1. CdTe/Zn0.125Mg0.875S0.0625Te0.9375, pseudomorphic on CdTe(001): HSE06 with spin–orbit coupling electron barrier from the first layer into the second 0.853 eV, hole barrier from the first layer into the second 0.513 eV, calculated first layer's gap 1.27 eV, calculated second layer's gap 2.63 eV
2. Zr4GaPN2 (P-6m2): r2SCAN unscreened plasma energy of free electrons 3.02 eV, least unscreened plasma energy over polarisations 2.55 eV, lowest plasmon 15.78 eV, sunlight absorbed by an opaque piece 43 %, daylight through a 10 nm film 22 %, width of hyperbolic range 0.00 eV
3. Bi2GeS4 (Pnma): r2SCAN+rVV10 volume 24.6 Å³/atom
4. Hf(O2)(SO4) (Pnma): r2SCAN r2SCAN gap without the coupling 3.57 eV
5. KLaZr2O6 (Amm2): MACE-MPA-0 (machine-learned potential) lowest optical phonon at the zone centre (negative if imaginary) -35.23 cm⁻¹
6. AgAl3As2Se2 (P-4m2): r2SCAN vibrational free energy (50 K) 37 meV/atom, vibrational free energy (100 K) 33 meV/atom, vibrational free energy (200 K) 14 meV/atom, vibrational free energy (298 K) -15 meV/atom, vibrational free energy (600 K) -144 meV/atom, vibrational free energy (1000 K) -374 meV/atom
7. MoBrCl3 (P-1): r2SCAN+U+rVV10 density 3.63 g/cm³, energy above competing phases 125 meV/atom
8. stannite Cu2HgSnSe4, +1.5% uniaxial strain along [110], other dimensions held: r2SCAN+D3(BJ)-ATM+SOC calculated band gap 0.00 eV; vs lab value: unstrained Cu2HgSnSe4 (stannite, I-42m): band gap 0.17 eV (300 K, direct)
9. ordered In0.25Al0.75Sb (Amm2): HSE06 calculated smallest direct gap 1.458 eV
10. Mo3Pt5 (P4/mmm): PBEsol+DMFT largest lasting moment of a d shell in the paramagnet 0.153 μB, largest instantaneous moment of a d shell 1.772 μB, mass enhancement of the quasiparticles 1.085
11. BaFe2(PO4)2 (P1): r2SCAN+U mean Bader basin volume (Ba) 24.4 Å³, mean Bader basin volume (Fe) 9.0 Å³, mean Bader basin volume (P) 2.8 Å³, mean Bader basin volume (O) 14.2 Å³
12. Na2MnSiO4(CO3) (P2_1/m): HSE06 calculated band gap 3.41 eV
13. Ca8Ir2Pt (Cm): r2SCAN states at Fermi level with spin-orbit coupling 0.63 per eV per atom, cohesive energy with spin-orbit coupling 3.50 eV/atom
14. 2H-SnS2 (P-3m1): r2SCAN+rVV10 compliances at 0 K (S11 + S12) 6.24 1/TPa, compliances at 0 K (S13) -2.56 1/TPa, compliances at 0 K (S33) 39.5 1/TPa
15. Sc3Al2Ga2N7 (R3m): GW (G0W0@r2SCAN) calculated smallest direct gap 3.178 eV
16. Sr6YMn(BO3)6 (P-1): r2SCAN+U rms displacement at 298 K (Mn, a) 0.068 Å, rms displacement at 298 K (Mn, b) 0.067 Å, rms displacement at 298 K (Mn, c) 0.075 Å, rms displacement at 298 K (B, a) 0.079 Å, rms displacement at 298 K (B, b) 0.078 Å, rms displacement at 298 K (B, c) 0.079 Å
17. La2AgGa (Fm-3m): r2SCAN+rVV10 volume 27.1 Å³/atom
18. ruthenium dioxide (Pa-3), substitutional arsenic impurity at the oxygen site (As_O), 1 in 16: r2SCAN+rVV10 (remark: doubtful: it includes the strain energy of another functional's geometry) substitution energy 4.61 eV
19. TiAlO3 (R-3): MACE-MPA-0 (machine-learned potential) volume 9.7 Å³/atom
20. K2ReI6 (P21/c): r2SCAN+rVV10 vibrational free energy (50 K) 13 meV/atom, vibrational free energy (100 K) 3 meV/atom, vibrational free energy (200 K) -32 meV/atom, vibrational free energy (298 K) -79 meV/atom, vibrational free energy (600 K) -269 meV/atom, vibrational free energy (1000 K) -580 meV/atom
21. TbZrVO6 (P-1): r2SCAN volume 11.7 Å³/atom
22. Ag2BrClF (C2/m): r2SCAN+rVV10 electrons per atom (filled shells, F 2p) 5.7, band centre from the Fermi level (filled shells, F 2p) -3.85 eV
23. KSb(CO3)2 (C2/c): r2SCAN quadrupole coupling size (Sb) 388 MHz, highest NQR line (Sb) 112 MHz, field gradient Vzz (C) 2.61 ×10²¹ V/m², field gradient's asymmetry (C) 0.77
24. NiFeTa4O12 (Cmmm), at 300 K: r2SCAN+U lattice thermal conductivity (a) 6.2 W/(m K), lattice thermal conductivity (b) 6.5 W/(m K), lattice thermal conductivity (c) 5.7 W/(m K)
25. θ-Al2O3 (C2/m), Si on Al's site, site 4i at 0.09 0 0.3, in the growth that favours it most: r2SCAN with HSE06 band edges (remark: further charges may be stable) formation energy with Fermi level in mid gap -0.20 eV
26. Sc2InTe (R3m): PBEsol density of states within about 0.2 eV of the Fermi level 0.774 states/eV per atom, mean Fermi velocity 2.858 10⁵ m/s
27. tantalum pentoxide (I4/mmm): MACE-MPA-0 (machine-learned potential) energy of formation -2.91 eV/atom; vs lab value: Ta2O5 (β, orthorhombic): formation enthalpy -2047.3 kJ/mol
28. CuMoO3F2 (P2_1/m), at 300 K: r2SCAN lattice thermal conductivity 3.1 W/(m K), isotopically pure lattice thermal conductivity 3.1 W/(m K), lattice thermal conductivity in 100 nm grains 2.8 W/(m K), lattice thermal diffusivity 1.2 mm²/s, isochoric heat capacity 2.54 MJ/(m³ K), heat capacity weighted anharmonic linewidth percent of frequency 4.4
29. Ba3Ge2Si2 (C2/m): r2SCAN plasma frequency 2.20 eV, rms Fermi velocity 4.20 ×10⁵ m/s, resistivity times mean free path 45.3 ×10⁻¹⁶ Ω m², lowest plasma frequency 1.28 eV, highest plasma frequency 2.81 eV, resistivity times mean free path along best axis 28.9 ×10⁻¹⁶ Ω m²
30. δ′-niobium nitride: r2SCAN plasma energy 3.1 eV, root mean square Fermi speed 0.48 ×10⁶ m/s, coupling weighted logarithmic mean phonon energy 32 meV, coupling weighted root mean square phonon energy 42 meV, lambda times mean square phonon energy 310 meV², phonon energy below which half of lambda lies 30 meV; vs lab value: NbN (Fm-3m): plasma energy 7.17 eV (film, 295 K, Drude-Lorentz fit to published optical spectra)
31. InGaTe3 (P2_1/c): r2SCAN+rVV10 volume 33.6 Å³/atom
32. BaZn2In (R3m): r2SCAN interband ε2 (3 eV) 12, interband ε2 (5 eV) 4.4